Mg2ZnBN3 [P63/mmc, no. 194]
functional: r²SCAN
compression modulus: 119 GPa

LiHo3Ge2O8F2 [C2/c, no. 15]
functional: r²SCAN
compression modulus: 110 GPa

Na2AgSbO4 [P2/c]
functional: GGA-PBEsol
compression modulus: 63 GPa

Ca2Pt7Ga12 [P-6, no. 174]
functional: r²SCAN
compression modulus: 123 GPa

Ti3TeS5 [P3m1]
functional: r²SCAN+rVV10
compression modulus: 40 GPa

NaSr2CdSnBi [P3m1, no. 156]
functional: r²SCAN+rVV10
compression modulus: 34 GPa

Y3IrAg [Fmmm, no. 69]
functional: r²SCAN
compression modulus: 72 GPa

Ge3O4 [Pbam]
functional: r²SCAN
compression modulus: 77 GPa

gray arsenic
functional: r²SCAN+rVV10
compression modulus: 43 GPa
lab value: bulk modulus 41.2 GPa (single crystal, single-crystal X-ray diffraction in helium at room temperature)

PbFeO(BO3) [Pnma, no. 62]
functional: r²SCAN0
compression modulus: 80 GPa

AgIn3As2Te2 [P-4m2, no. 115]
functional: r²SCAN+rVV10
compression modulus: 52 GPa

C12H10ClNO2Ru [P-1, no. 2]
functional: r²SCAN+rVV10
compression modulus: 16 GPa

Gd2W2O7 [I41/a, no. 88]
functional: r²SCAN+U
compression modulus: 199 GPa

MgSn2PbTe4 [P2/m, no. 10]
functional: GGA-PBEsol
compression modulus: 46 GPa

TaCoPt2Al4 [P4/mmm, no. 123]
functional: MACE-MPA-0 (machine-learned potential)
compression modulus: 185 GPa

TlMo2O2Cl7 [P-1, no. 2]
functional: r²SCAN+U+rVV10
compression modulus: 18 GPa

Sr3SF3 [R-3, no. 148]
functional: r²SCAN
compression modulus: 52 GPa

Sr2Rh7P6 [P-421m, no. 113]
functional: r²SCAN
compression modulus: 142 GPa

Ba2OS [Pmn21, no. 31]
functional: r²SCAN+rVV10
compression modulus: 53 GPa

LuFe2CrO6 [P1]
functional: r²SCAN+U
compression modulus: 201 GPa

BaTiS3 (barium titanium sulfide) [Pna21, no. 33]
functional: r²SCAN+rVV10
compression modulus: 53 GPa
lab value: BaTiS3 (P63/mmc): bulk modulus 55.4 GPa (powder, synchrotron XRD in a diamond anvil cell)

Y3Pt2Au [P4/mmm]
functional: r²SCAN
compression modulus: 111 GPa

Ca3FeO6 [R-3]
functional: r²SCAN
compression modulus: 112 GPa

K2SrTc2O5F2 [P4/nmm]
functional: r²SCAN
compression modulus: 108 GPa